{"formula": "intermetallic SrCa2LaAu4", "sg": "R-3m, no. 166", "xc": "DFT (r2SCAN)", "dNN(La–Au) [Å]": 3.12, "dNN(Ca–Au) [Å]": 3.16, "dNN(Sr–Au) [Å]": 3.24}
{"formula": "Ta3SBr7", "sg": "Cm, no. 8", "xc": "r²SCAN+rVV10", "electron effective mass m* (in-plane) [m_e]": 5.3, "n-type DOS effective mass [m_e]": 3.5, "effective density of states in the conduction band at 300 K [cm^-3]": 1.6e+20, "energy separation between the two lowest conduction bands [eV]": 1.01, "hole effective mass mh* [m_e]": 7.4, "in-plane effective mass of holes [m_e]": 6.9}
{"formula": "amorphous As24Ga8Se68", "xc": "r²SCAN+rVV10", "remark": "a learned potential made the glass", "mass density (ρ) [g/cm3]": 4.449, "E [GPa]": 16.100, "mean number of nearest neighbours": 2.457, "bond length averaged over all bonds [Å]": 2.413, "ΔEf [eV atom⁻¹]": -0.118}
{"formula": "Cs3K3Te2Se4", "sg": "P-62m", "xc": "r²SCAN+rVV10", "energy above hull (E_hull) [meV per atom]": 45, "E_coh per atom [eV atom⁻¹]": 2.83, "calculated density [g/cm3]": 3.60, "E_form (SOC) [eV atom⁻¹]": -1.085}
{"formula": "gallium iodide (GaI2)", "sg": "C2/m, no. 12", "case": "Ge incorporated on the Ga sublattice (GeGa), site fraction 1/8", "xc": "rVV10", "remark": "doubtful", "substitution energy [eV]": 0.98}
{"formula": "TaCr2SiC4", "sg": "P3m1, no. 156", "case": "pressure: 4.5 GPa", "xc": "hybrid DFT (HSE06)", "lowest Γ-point phonon frequency excluding acoustic modes (imaginary reported as negative) [cm-1]": 84.94}
{"formula": "intermetallic Mg3IrCu2", "sg": "P-3m1, no. 164", "xc": "DFT (r2SCAN)", "hyperbolic window width [eV]": 0.00, "interband ε2 averaged over 800–2500 nm": 55}
{"formula": "intermetallic Fe11Co5", "sg": "P4/mmm, no. 123", "case": "neutral Fe-site vacancy (VFe) (site 3 of 4), Fe-rich environment, 32 atoms per supercell", "xc": "DFT (r2SCAN)", "formation energy E_f [eV]": 1.82}
{"formula": "strontium cobalt oxide (Sr6Co5O15)", "sg": "C2, no. 5", "xc": "r²SCAN+U", "single-crystal elastic constant C11 [GPa]": 231, "single-crystal elastic constant C12 [GPa]": 58.4, "single-crystal elastic constant C13 [GPa]": 97.6, "single-crystal elastic constant C22 [GPa]": 185, "single-crystal elastic constant C23 [GPa]": 66.7, "single-crystal elastic constant C33 [GPa]": 179}
{"formula": "Pt5ZnAs", "sg": "P4/mmm", "xc": "DFT (r2SCAN)", "temperature coefficient of resistivity at 300 K [% per K]": 0.34, "electrical resistivity at 77 K [μΩ cm]": 5.3, "electrical resistivity ρ at 300 K of a 8 nm wire oriented along the most favourable of the three axes [μΩ cm]": 42, "300 K current-weighted mean free path of conduction electrons [nm]": 7.3, "transport relaxation time τtr (Drude model, 300 K) [fs]": 10, "Wiedemann–Franz electronic thermal conductivity at 300 K [W/m·K]": 29}
{"formula": "Mg6Bi2AsN", "sg": "Fm-3m, no. 225", "case": "holes", "xc": "r²SCAN + spin-orbit coupling", "remark": "The undoped crystal's own electrons and holes change the coefficient by 10 μV/K or more up to 10¹⁸ per cm³ at 600 K and up to 10¹⁹ at 900 K, and the second set's often at heavier doping and lower temperature too. Those values, of which some even have their sign reversed, hang on the gap, and on giving electrons and holes the same relaxation time. r2SCAN usually makes a gap too narrow. HSE06 gives these bands a gap of 0.39 eV", "Seebeck coefficient S at T = 300 K and doping concentration 1e+18 cm⁻³ [μV/K]": 390, "Seebeck coefficient S at T = 300 K and doping concentration 1e+19 cm⁻³ [μV/K]": 203, "Seebeck coefficient S at T = 300 K and doping concentration 1e+20 cm⁻³ [μV/K]": 70, "Seebeck coefficient S at T = 300 K and doping concentration 1e+21 cm⁻³ [μV/K]": 53}
{"formula": "c-BAs", "xc": "DFT (r2SCAN)", "volume per atom [A^3/atom]": 13.7, "expt.": "volume = 13.63 Å³/atom (diffraction)"}